Simulation summary

With r2SCAN, we obtain for Ca$_{2}$Pt$_{4}$CuAl$_{3}$ (P$\bar{4}$m2, tetragonal) a volume-normalized absorption cross section of a small nanosphere in water (400–700 nm) of 23 μm²/μm³ and a volume-normalized absorption cross section of a small nanosphere in water (700–1350 nm) of 4.4 μm²/μm³.

Calculations on Ba$_{2}$LaPt$_{4}$Sn$_{3}$ (P$\bar{4}$m2, tetragonal) with r2SCAN yield a hyperbolic bandwidth of 0.00 eV and an avg. Im ε$_{inter}$ for λ from 800 to 2500 nm of 28.

With r²SCANh, we obtain for Cs2BiCu3S4 (P21/m) a formation enthalpy of -0.7 eV/atom.

Calculations on NiSi (C2/m, monoclinic) with HSE12s yield a cell volume per atom of 12 Å³ per atom. In experiments on NiSi (Pnma), the volume is 12.15 Å³/atom (diffraction).

Calculations on Cu$_{4}$Lu$_{4}$Se$_{7}$S (Imm2, orthorhombic) with PBEsol yield a cell volume per atom of 25 Å³ per atom.

Calculations on amorphous BLaO3 on GaN with r²SCAN with hybrid band edges (remark: a learned potential made the glass) yield a hole barrier height of 1.212 eV.

Calculations on Sc3Co8Cu (R3m) with r2SCAN yield a magnetic polarization J of 0.77 T and a degree of spin polarisation at the Fermi energy of -60 %.

Calculations on Vac$_\text{Cl}$ in BaPtCl$_{6}$ (C2/c, monoclinic) (site 8f at 0.02 0.19 0.95, in equilibrium with the phases into which the crystal would decompose) with r²SCAN+rVV10 with HSE06 band edges yield a formation energy in the +1 charge state with the Fermi level at the valence band maximum of -0.10 eV, a formation energy in the 0 charge state with the Fermi level at the valence band maximum of 1.00 eV and a formation energy in the -1 charge state with the Fermi level at the valence band maximum of 3.61 eV.

Calculations on Mg$_{2}$BN$_{2}$Cl (C2/c, monoclinic) with PBEsol yield a lowest ω$_{opt}$(Γ) (< 0 if imaginary) of 55.48 1/cm, a mean clamped-ion dielectric constant of 3.421 and a zero-frequency electronic refractive index (directional average) of 1.850.

Calculations on GdIrSi (Pnma, orthorhombic) with r2SCAN yield a DOS at E$_{F}$ of 0.33 per eV per atom.

With r²SCAN+rVV10 with independent particles and G0W0's gap, we obtain for CoSeCl (C2/m, monoclinic) (gap: G0W0, wavelength: 193, thickness: 500) a spread in the absorption edge across light polarizations of 0.14 eV, an optical absorption coefficient α at 193 nm of 71.89 per μm, a maximum theoretical power conversion efficiency (PCE) of a solar absorber layer 500 nm thick of 29.5 % and an IPA optical dielectric constant of 9.88.

Calculations on Ta$_{3}$SiN$_{4}$ (Pm$\bar{3}$m, cubic) with r2SCAN yield a DOS at E$_{F}$ of 0.37 per eV per atom.

With r2SCAN, we obtain for Sc2Ir5InSi2 (P4/mbm) (remark: metallic, and in good metals electrons carry most of the heat) a bulk/shear modulus ratio of 1.97, a P-wave velocity V$_{P}$ of 5.22 km s⁻¹, a transverse sound velocity of 2.87 km s⁻¹, an average sound velocity of 3.20 km s⁻¹, a Debye characteristic temperature of 380 K and a minimum lattice thermal conductivity κ$_{min}$ of 0.97 W m⁻¹ K⁻¹.

With r2SCAN, we obtain for ScMnAu$_{4}$ (P4/mmm, tetragonal) (remark: metallic, and in good metals electrons carry most of the heat) a bulk/shear modulus ratio of 3.19, a P-wave velocity V$_{P}$ of 3.63 km s⁻¹, a transverse sound velocity of 1.71 km s⁻¹, an average sound velocity of 1.92 km s⁻¹, a Debye characteristic temperature of 220 K and a minimum lattice thermal conductivity κ$_{min}$ of 0.58 W m⁻¹ K⁻¹.

With MACE-MPA-0 (machine-learned potential), we obtain for Mo$_{2}$Ag$_{2}$Cu (I4mm, tetragonal) (+2.4% uniaxial strain along [001]) (remark: without LO-TO splitting) a maximum zone-center phonon frequency (no LO-TO splitting) of 184 1/cm.

With r2SCAN, we obtain for BaNiGa$_{2}$ (Cmcm, orthorhombic) a minimum nickel–gallium bond distance d$_{min}$ of 2.45 Å and a minimum barium–nickel bond distance d$_{min}$ of 3.21 Å.

With r²SCAN+rVV10, we obtain for In(TeO$_{3}$)F (P2$_{1}$/c, monoclinic) (remark: without LO-TO splitting) a maximum zone-center phonon frequency (no LO-TO splitting) of 719 1/cm.

With r2SCAN, we obtain for Sc2AsSb (P63/mmc) a DOS near E$_{F}$ (about ±0.2 eV) of 0.185 states/eV per atom, a shear modulus (VRH average) of 50.00 GPa, a Young's modulus (Voigt–Reuss–Hill average) of 124.2 GPa, a c$_{11}$ of 129.9 GPa, a c$_{12}$ of 46.29 GPa and a c$_{13}$ of 57.97 GPa.

Calculations on In$_{6}$P$_{5}$As (Pm, monoclinic) with HSE06 yield a computed maximum gap around the Fermi energy of 1.200 eV and a computed HOMO-LUMO energy gap ΔE$_{HL}$ of 1.200 eV.

Calculations on NaMnF$_{4}$ (P2$_{1}$/c, monoclinic) with r2SCAN yield a calculated density of 3.35 g/cm³, a decomposition energy ΔE$_{d}$ (compound minus competing phases) of -25 meV atom⁻¹ and a cohesion energy of 4.25 eV/atom.

Calculations on CsPuSnCl$_{6}$ (P312, trigonal) with r²SCAN+U yield a distance to the convex hull of 37 meV atom⁻¹ and a calculated density of 3.35 g/cm³.

Calculations on La$_\text{Ca}$ in Ca$_{2}$TiO$_{4}$ (Pnma, orthorhombic) (site 4c at 0.22 0.25 0.49, in the growth that favours it most) with r²SCAN with HSE06 band edges (remark: further charges may be stable) yield a defect formation energy E^f for a mid-gap Fermi level of -0.91 eV.

Calculations on the CrNiB$_{3}$ (010) surface (Cmcm, orthorhombic) (terminated by Ni over B) with r2SCAN yield an outward relaxation of surface Ni atoms relative to the slab center of -0.14 Å.

With MS1, we obtain for the BaSr (311) surface (Fd$\bar{3}$m, cubic) (11.5 Å film) (remark: doubtful: it includes the strain energy of another functional's geometry) an E$_{surf}$ of 0.4 J/m².